First-principles data

InNbO4 (space group P2/c); DFT (r2SCAN); volume V at room temperature 12.19 A^3/atom; crystal density (300 K) 6.17 g/cc; static-lattice bulk modulus 182 GPa; volumetric elastic modulus at 0 K 178 GPa; volumetric elastic modulus at room temperature 177 GPa; isobaric heat capacity at room temperature 114.6 J/(mol K) [experiment: volume = 11.96 Å³/atom (diffraction), bulk modulus = 179 GPa (powder, synchrotron X-ray diffraction under pressure)]
chalcopyrite CuGaSe2 (space group I-42d); DFT (r2SCAN); volume V at room temperature 22.04 A^3/atom; crystal density (300 K) 5.49 g/cc; static-lattice bulk modulus 70 GPa; volumetric elastic modulus at 0 K 68 GPa; volumetric elastic modulus at room temperature 67 GPa; isobaric heat capacity at room temperature 95.6 J/(mol K) [experiment: volume = 21.76 Å³/atom (293 K, diffraction), density = 5.56 g/cm³ (chalcopyrite), bulk modulus = 71 GPa (chalcopyrite)]
wurtzite-derived zinc silicon nitride (ZnSiN2); DFT (r2SCAN); volume V at room temperature 10.37 A^3/atom; crystal density (300 K) 4.86 g/cc; static-lattice bulk modulus 214 GPa; volumetric elastic modulus at 0 K 208 GPa; volumetric elastic modulus at room temperature 207 GPa; isobaric heat capacity at room temperature 63.6 J/(mol K)
15R-zinc sulphide (ZnS) (space group R3m, rhombohedral); DFT (r2SCAN); volume V at room temperature 19.75 A^3/atom; crystal density (300 K) 4.10 g/cc; static-lattice bulk modulus 78 GPa; volumetric elastic modulus at 0 K 77 GPa; volumetric elastic modulus at room temperature 76 GPa; isobaric heat capacity at room temperature 45.4 J/(mol K) [experiment: volume = 19.85 Å³/atom (15-layer polytype, diffraction); ZnS (4-coordinated): bulk modulus = 75 GPa; ZnS (phase not stated): density = 4 g/cm³ (pigment); ZnS (sphalerite, F-43m): heat capacity = 46.2 J/(mol K) (273 to 373 K, mean over 0-100 C)]
alpha-titanium silicon carbide (Ti3SiC2); DFT (r2SCAN); volume V at room temperature 12.13 A^3/atom; crystal density (300 K) 4.47 g/cc; static-lattice bulk modulus 193 GPa; volumetric elastic modulus at 0 K 188 GPa; volumetric elastic modulus at room temperature 186 GPa; isobaric heat capacity at room temperature 113.4 J/(mol K) [experiment: volume = 11.96 Å³/atom (diffraction), density = 4.52 g/cm³ (theoretical (X-ray) density), bulk modulus = 185.6 GPa, heat capacity = 110 J/(mol K) (ceramic, 298 K)]